{"compound": "monoclinic Ca6Bi2AsP", "space_group": "P21/c", "system": "Li dopant on a Ca site (Li_Ca), Wyckoff 4e, fractional coordinates (0.14, 0.04, 0.25), defect formation energy minimized over allowed chemical potentials", "method": "r2SCAN+rVV10 with HSE06 band edges", "remark": "further charges may be stable", "defect formation energy ΔHD,q (q = 0, EF = EV) [eV]": 1.32, "defect formation energy ΔHD,q (q = -1, EF = EV) [eV]": 1.55}
{"compound": "tetragonal Ca2Ag4InAl3", "space_group": "P-4m2", "method": "DFT (r2SCAN)", "mean Bader atomic volume of calcium [Å³]": 15.2, "mean Bader atomic volume of silver [Å³]": 28.8, "mean Bader atomic volume of indium [Å³]": 24.4, "mean Bader atomic volume of aluminum [Å³]": 15.1}
{"compound": "cubic Cs2NaGdF6", "space_group": "Fm-3m", "method": "r2SCAN shifted to the HSE06 gap", "static refractive index n(0)": 1.50, "high-frequency dielectric constant ε∞": 2.24, "index of refraction at 589 nm": 1.51, "V-number": 92, "lowest photon energy with direct absorption coefficient α_dir ≥ 1 μm⁻¹ [eV]": 8.94, "computed absorption edge offset above Eg [eV]": 0.11}
{"compound": "monoclinic SnW2Se6", "space_group": "C2/m", "method": "r2SCAN+rVV10", "theoretical density [g/cm³]": 7.65, "formation energy with respect to competing phases [meV per atom]": 108, "crystal binding energy relative to isolated atoms [eV atom⁻¹]": 4.50, "N(EF) [per eV per atom]": 0.29}
{"compound": "Ga2O3", "space_group": "R3m", "method": "DFT (r2SCAN)", "B/G": 2.62, "longitudinal speed of sound [km/s]": 7.29, "transverse speed of sound [km/s]": 3.66, "average sound velocity [km/s]": 4.11, "Debye temperature [K]": 564, "minimal lattice thermal conductivity (k_min) [W m-1 K-1]": 1.7, "measured": "Ga2O3 (C2/m): Debye temperature = 562 K (single crystal, from elastic constants measured by resonant ultrasound spectroscopy)"}
{"compound": "triclinic BaP8", "space_group": "P-1", "system": "Ge dopant on a P site (Ge_P), 2i site at (0.1, 0.73, 0.96)", "method": "hybrid DFT (HSE06)", "(+/0) thermodynamic transition level above the valence band edge [eV]": 0.25, "donor ionization energy (+/0) [eV]": 1.19, "acceptor ionization energy (0/−) [eV]": 0.37, "(0/−) thermodynamic transition level below the conduction band edge [eV]": 1.07}
{"compound": "(001)-oriented tetragonal Au2Cu surface", "space_group": "I4/mmm", "system": "11.4 Å thick", "method": "EAM (force field)", "specific surface energy [J m⁻²]": 1.2}
{"compound": "orthorhombic CuNi3O4", "space_group": "Cmmm", "method": "r2SCAN+U", "B0 [GPa]": 195}
{"compound": "Ca3PbH2", "space_group": "Cmcm", "method": "r2SCAN + spin-orbit coupling", "remark": "The undoped crystal's own electrons and holes change the coefficient by 10 μV/K or more up to 10¹⁸ per cm³ at 300 K, up to 10¹⁹ at 600 K and up to 10²⁰ at 900 K, and the second set's often at heavier doping and lower temperature too. Those values, of which some even have their sign reversed, hang on the gap, and on giving electrons and holes the same relaxation time. r2SCAN usually makes a gap too narrow. HSE06 gives these bands a gap of 0.26 eV", "undoped Seebeck coefficient at 300 K in the density-of-states scattering model [uV/K]": -152, "undoped Seebeck coefficient at 600 K in the density-of-states scattering model [uV/K]": -137, "undoped Seebeck coefficient at 900 K in the density-of-states scattering model [uV/K]": -136}
{"compound": "monoclinic Rb2GeOTeSe", "space_group": "C2/m", "method": "r2SCAN+rVV10", "mean Bader atomic volume of rubidium [Å³]": 30.4, "mean Bader atomic volume of germanium [Å³]": 14.4, "mean Bader atomic volume of oxygen [Å³]": 20.8, "mean Bader atomic volume of tellurium [Å³]": 52.6, "mean Bader atomic volume of selenium [Å³]": 44.1}
{"compound": "cubic NbRuSb(110) on cubic BAs(110)", "method": "r2SCAN+rVV10", "interfacial work of separation [J m⁻²]": 2.03, "shortest interatomic distance across the interface [Å]": 2.22, "interface dipole barrier [eV]": -0.80}
{"compound": "monoclinic Rb3Pu2TiSe6", "space_group": "C2/m", "method": "r2SCAN+rVV10", "energy above the hull (EAH) [meV per atom]": 37, "crystal binding energy relative to isolated atoms [eV atom⁻¹]": 4.25, "theoretical density [g/cm³]": 5.91, "formation energy E_f calculated with spin–orbit coupling (SOC) [eV atom⁻¹]": -1.647}
{"compound": "orthorhombic Nb3WMo3", "space_group": "Fmm2", "system": "[010] axis strained uniaxially by -1.5%", "method": "DFT (r2SCAN)", "d_max from Nb to its first coordination shell [Å]": 3.322, "mean strain normal to the load axis [%]": 0.541}
{"compound": "rhombohedral Mg2AuAl3", "space_group": "R-3m", "method": "DFT (LDA)", "mean density of states in a window of roughly ±0.2 eV centred on EF [states/eV per atom]": 0.404}
{"compound": "monoclinic K2CaCu2Cl6", "space_group": "C2/m", "method": "r2SCAN + spin-orbit coupling", "SOC-induced valence-band spin splitting [meV]": 0.00, "spin-splitting parameter α of the valence band [eV Å]": 0.00, "spin-orbit-induced spin splitting in the conduction band [meV]": 0.00, "spin-splitting coefficient α for conduction electrons [eV Å]": 0.00}
{"compound": "SnPb3SeTe3", "space_group": "R3m", "method": "DFT (PBEsol)", "formation energy from the elements [eV atom⁻¹]": -0.4}